At the r²SCAN+rVV10 level, the (11-20) facet of BaRb4I6 (space group R-3c) shows a surface energy per unit area of 0.15 J/m². At the r²SCAN+rVV10 level, C10H7BrClNO (space group P-1) shows a mean atoms-in-molecules (AIM) basin volume for C of 9.5 Å3, a mean atoms-in-molecules (AIM) basin volume for H of 6.0 Å3, a mean atoms-in-molecules (AIM) basin volume for O of 14.1 Å3, a mean atoms-in-molecules (AIM) basin volume for N of 15.6 Å3, a mean atoms-in-molecules (AIM) basin volume for Br of 37.0 Å3 and a mean atoms-in-molecules (AIM) basin volume for Cl of 31.2 Å3. According to r2SCAN meta-GGA, GaPt6W (space group P4/mmm) has a W 5d partial density of states at the Fermi level per eV per W atom of 1.67, a Pt 5d partial density of states at the Fermi level per eV per Pt atom of 0.40, a Ga 4s partial density of states at the Fermi level per eV per Ga atom of 0.025 and a Ga 4p partial density of states at the Fermi level per eV per Ga atom of 0.32. At the r²SCAN with spin–orbit coupling level, electrons in ZnRh2O4 (space group Fd-3m) shows a Seebeck coefficient S at T = 300 K and doping concentration 1e+18 cm⁻³ of -572 uV/K, a Seebeck coefficient S at T = 300 K and doping concentration 1e+19 cm⁻³ of -375 uV/K, a Seebeck coefficient S at T = 300 K and doping concentration 1e+20 cm⁻³ of -189 uV/K and a Seebeck coefficient S at T = 300 K and doping concentration 1e+21 cm⁻³ of -59 uV/K. At the optB88-vdW level, Sr2TeSeV4O16 (space group C2/m) shows an E_form of -2.35 eV atom⁻¹. According to r²SCAN+rVV10, C16H16HgN2O8S2 (space group P-1) has an E_hull of 429 meV atom⁻¹, a cohesive energy (E_coh) of 4.62 eV atom⁻¹, a crystallographic density D_x of 2.30 g cm⁻³ and a DFT+SOC formation energy of -0.173 eV atom⁻¹. According to rMS-RPBEl, the (001) facet of Rh3Ti2 (space group I4/mmm) (film thickness 7.5 Å) (remark: doubtful: it includes the strain energy of another functional's geometry) has a surface energy per unit area of 1.72 J/m². According to r²SCAN+U+rVV10, MoAg3Br8 (space group C222) has a site-resolved magnetic moment (Mo) of 2.26 μ_B. At the DFT (PBEsol) level, BN (space group F-43m) shows a static relative permittivity of 6.9. Measurements on it find a static permittivity of 7.1 (300 K, infrared reflectivity). According to r²SCAN shifted to the HSE06 gap, Pb2Pm2O7 (space group Fd-3m) (remark: 4f levels left out) has a refractive index extrapolated to infinite wavelength of 2.18, a high-frequency dielectric constant of 4.74, a RI at 589 nm of 2.28, a direct absorption onset at α = 1 μm⁻¹ of 2.92 eV, a calculated optical absorption onset relative to E_g of 0.70 eV and a direct absorption onset at α = 10 μm⁻¹ of 3.47 eV. According to HSEsol, the (010) facet of Ni3PtCo2 (space group Amm2) (film thickness 5.1 Å) (remark: doubtful: the run may have ended in a false, metastable or unconverged electronic or spin state) has a DOS near E_F (about ±0.2 eV) of 0.221 states/eV per atom, a spin polarization ratio near the Fermi energy of 15.46 % and a highest spin moment of any atom of 2.330 μ_B. At the GFN1-xTB (tight binding) level, CV2 (space group P-3m1) (remark: without LO-TO splitting) shows a highest phonon wavenumber at q = 0 (without LO–TO splitting) of 424 cm^-1. According to r²SCAN shifted to the HSE06 gap, AlGaAg2S4 (space group I-4) has a calculated optical absorption onset relative to E_g of 0.16 eV, a direct absorption onset at α = 10 μm⁻¹ of 3.94 eV, a direct absorption coefficient at 589 nm of 0.00 per μm and a photovoltaic efficiency limit of a 0.5 μm film from direct optical transitions of 6.4 %. At the HSE06 with spin–orbit coupling level, TiHfS4 (space group C2/m) shows an intrinsic conductivity per unit relaxation time (σ/τ) along the best-conducting principal axis at T = 600 K of 0.00038 ×10¹⁸ per Ω m s, an intrinsic conductivity per unit relaxation time (σ/τ) along the best-conducting principal axis at T = 900 K of 0.026 ×10¹⁸ per Ω m s, a second-highest principal conductivity over scattering time at 600 K without doping of 0.00028 ×10¹⁸ per Ω m s, a second-highest principal conductivity over scattering time at 900 K without doping of 0.020 ×10¹⁸ per Ω m s, a smallest eigenvalue of the σ/τ tensor at zero doping and 600 K of 0.00027 ×10¹⁸ per Ω m s and a smallest eigenvalue of the σ/τ tensor at zero doping and 900 K of 0.017 ×10¹⁸ per Ω m s. At the r2SCAN meta-GGA level, SnAg2Ca8 (space group C2/m) shows a calculated energy gap of 0.00 eV. According to r²SCANh, GaZn2O2N (space group Cmc21) (remark: without LO-TO splitting) has a highest phonon wavenumber at q = 0 (without LO–TO splitting) of 735 cm^-1. According to r²SCAN+D3(BJ), VHfI6 (space group C2/m) ((0001) plane strained biaxially by +1.5%) has an a-axis lattice constant of 7.322 Å, a cell length b of 12.68 Å, a lattice parameter c of 6.694 Å, a crystallographic density D_x of 5.294 g cm⁻³, an average distance from each atom to its closest neighbor of 2.831 Å and a shortest Hf nearest-neighbour distance of 2.843 Å. At the r2SCAN meta-GGA level, Rb2C2 (space group Pnma) shows a B/G of 2.50, a longitudinal sound velocity of 3.18 km/s, a shear wave velocity of 1.62 km/s, a mean sound velocity v_m of 1.82 km/s, a Debye temperature (Θ_D) of 180 K and a theoretical minimum κ_L of 0.40 W/mK. According to r2SCAN meta-GGA, BiCmRu2O7 (space group Imma) has a DFT+SOC formation energy of -1.705 eV atom⁻¹ and a N(E_F) including spin-orbit coupling of 0.20 per eV per atom. At the r²SCAN+U level, Fe2CeSr3O9 (space group P-3m1) shows a bulk modulus of 136 GPa. According to r2SCAN meta-GGA, AuPd8Ti2 (space group C2/m) has a volume-normalized absorption cross section of a small nanosphere in water (400–700 nm) of 11 μm²/μm³ and a volume-normalized absorption cross section of a small nanosphere in water (700–1350 nm) of 3.7 μm²/μm³. At the r²SCAN+D3(BJ) level, a neutral strontium vacancy (V_Sr) (site 1 of 2) in SrAs (space group P-6m2) (32-atom supercell, As-rich conditions) shows an E_form of 2.00 eV. At the r2SCAN meta-GGA level, Zn2Ni2Sr3P4 (space group P-3m1) shows a principal EFG component V_zz at the Zn site of 2.65 ×10²¹ V/m², an EFG asymmetry parameter η at the Zn site of 0.00, a Zn NQCC (absolute value) of 7.83 MHz and a highest nuclear quadrupole resonance frequency of zinc of 2.35 MHz. According to PET-MAD-S 1.6+D3(BJ) (machine-learned potential), In3Al2P5 (space group Imm2) has an E_form of -0.49 eV atom⁻¹.